Computed values

[r2SCAN+SOC] AuI in P42/ncm, electrons: highest power factor normalised by the relaxation time at 300 K = 21 ×10¹⁰ W/(m K² s), highest power factor normalised by the relaxation time at 600 K = 52 ×10¹⁰ W/(m K² s), highest power factor normalised by the relaxation time at 900 K = 76 ×10¹⁰ W/(m K² s)
[HSE06] CaZnOS in Pca2_1: calculated E_gap = 3.7 eV; vs expt.: CaZnOS (P63mc): band gap = 4.27 eV (powder, diffuse reflectance)
[HSE06+D3] SrAu2F12 in P-4m2: calculated E_gap = 4.0 eV
[PBEsol] HgCu2SbSe2S2 in Cm, (2+2) SL: reflectance (589 nm) = 37.77 %, n(589 nm) = 3.255, k at 589 nm = 1.679, n(193 nm) = 1.724, k at 193 nm = 1.920
[Meep, on r2SCAN+U with the gap of HSE06] CuPtO2 in Pmna: WGP extinction ratio at 365 nm = 18.1 dB, wire-grid polarizer transmittance at 365 nm = 71 %
[rVV10] SiSSe in C2/m, at p = 3 GPa (remark: without LO-TO splitting): highest-frequency Γ mode without LO–TO splitting = 551 cm-1
[r2SCAN] ZrNbMn2 in I4_1/amd, ferromagnetic configuration: magnetic moment = 0.1 μB per atom
[DD-RSH-CAM with spin-orbit coupling] Mg2SnGeN4 in Pmn2_1: calculated E_gap = 3.3 eV